Calculated properties

Li8Sr3Ca3CuP3N12 (P21)
functional: DFT-HSE06
V/N: 12.2 Å^3/atom

Mo2RhAl (Pmmm)
functional: DFT-r2SCAN
V/N: 14.7 Å^3/atom

C2H6NaO3PSe (P21/c)
functional: r²SCAN+rVV10
V/N: 11.2 Å^3/atom
observed: volume 12.17 Å³/atom (233 K, diffraction)

W2Pt2S3Se5 (Pm)
functional: GFN1-xTB (tight binding)
remark: doubtful: it relaxed to a cell whose proportions differ from the given one's by over 8%
V/N: 17.9 Å^3/atom

C18H14N4S3 (C2/c)
functional: r²SCAN+rVV10
V/N: 10.4 Å^3/atom

InAt (Fm-3m)
functional: DFT-PBEsol
V/N: 40.9 Å^3/atom

AlVO4 (C2/m)
functional: DFT-HSE06
V/N: 10.6 Å^3/atom

C14H14Cl2N2O4Pt (C2/c), at p = 4.5 GPa
functional: HSE06+D3
V/N: 9.0 Å^3/atom
observed: C14H14Cl2N2O4Pt (C2/c) at ambient pressure: volume 10.99 Å³/atom (150 K, diffraction)

rock salt stannous sulfide
functional: DFT (LDA)
remark: doubtful: the cell's symmetry or starting geometry may have kept it from a lower structure
V/N: 23.1 Å^3/atom
observed: volume 24.39 Å³/atom (diffraction)

PbHg2O2(SO4) (P-1)
functional: DFT-r2SCAN
V/N: 15.9 Å^3/atom

copper tantalum oxide (CuTaO3) (R-3c)
functional: r²SCAN+U
V/N: 11.1 Å^3/atom

calcium chromium antimonide (CaCrSb) (P4/nmm)
functional: r²SCAN+rVV10
V/N: 24.5 Å^3/atom

La-Y-Co compound LaYCo (Immm), -0.8% [100] uniaxial strain
functional: DFT-r2SCAN
V/N: 26.0 Å^3/atom

cubic perovskite potassium trifluoronickelate
functional: PBE0
V/N: 13.1 Å^3/atom

copper magnesium chloride (CuMg2Cl6) (C2/m)
functional: r²SCAN+U+rVV10
V/N: 21.5 Å^3/atom

Ca-In-Sn compound Ca2InSn (P4/mmm)
functional: DFT-r2SCAN
V/N: 28.3 Å^3/atom